- Ba$_3$GeSe$_4$ (space group Pm): r2SCAN+rVV10 band centre from the valence band top (filled shells, Se 4p) -1.40 eV
- Sr(SeH)I (space group P63mc): r2SCAN+rVV10 shifted to the HSE06 gap refractive index at 589 nm (across c) 1.96, refractive index at 589 nm (along c) 1.95
- Ga$_2$MgSr$_8$ (space group C2/m): r²SCAN plasma frequency 1.42 eV, rms Fermi velocity 2.69 ×10⁵ m/s, resistivity times mean free path 71.5 ×10⁻¹⁶ Ω m², lowest plasma frequency 1.38 eV, highest plasma frequency 1.50 eV, resistivity times mean free path along best axis 65.7 ×10⁻¹⁶ Ω m²
- Mo$_3$Ni$_2$O$_8$ (space group P6$_3$mc), Al$_{Ni}$ (4-fold site), 1-in-4 replacement: AM05 theoretical gap between filled and empty levels 0.000 eV
- Cu$_7$Au (space group Fm$\bar{3}$m), Va$_{Au}^{0}$, 32-atom supercell: HSE06 density of states within about 0.4 eV of the Fermi level 0.232 states/eV per atom
- InRhTi$_2$ (space group P4/mmm): r²SCAN interband ε2 (0.5 eV) 40, interband ε2 (0.75 eV) 29, interband ε2 (1 eV) 37, interband ε2 (1.25 eV) 35, interband ε2 (1.5 eV) 31, interband ε2 (2 eV) 24
- In$_2$RbClBr$_2$ (space group I4/mmm): PET-MAD-S 1.6 (machine-learned potential) (remark: without LO-TO splitting) highest zone-center phonon frequency 119 cm-1
- PmNdBr$_3$ (space group C2/m): r2SCAN+rVV10 (remark: 4f levels left out) theoretical band gap 0.59 eV
- 1T-ZrTe$_2$, temp. 600 K: r2SCAN+rVV10 median free path (heat carriers) 21 nm, median speed (heat carriers) 1.8 km/s, median lifetime (heat carriers) 9.2 ps
- NiCrP (space group P$\bar{6}$2m): r2SCAN + SOC magnetic anisotropy constant -0.25 MJ/m³, magnetic anisotropy energy -0.055 meV per magnetic atom, spin magnetisation 0.99 T; vs experiment: NiCrP (Pnma): saturation moment per atom 0.272 μB (polycrystal, 4.2 K, SQUID magnetometry)
- ZrCu$_2$Te$_2$S (space group C2/m): r²SCAN nearest neighbours (Cu–S) 2.31 Å, nearest neighbours (Zr–S) 2.53 Å, nearest neighbours (Cu–Te) 2.57 Å
- Nd$_2$PrRb$_3$S$_6$ (space group C2/m): r2SCAN+rVV10 (remark: 4f levels left out) energy above hull 0.0 meV/atom, density 4.16 g/cm³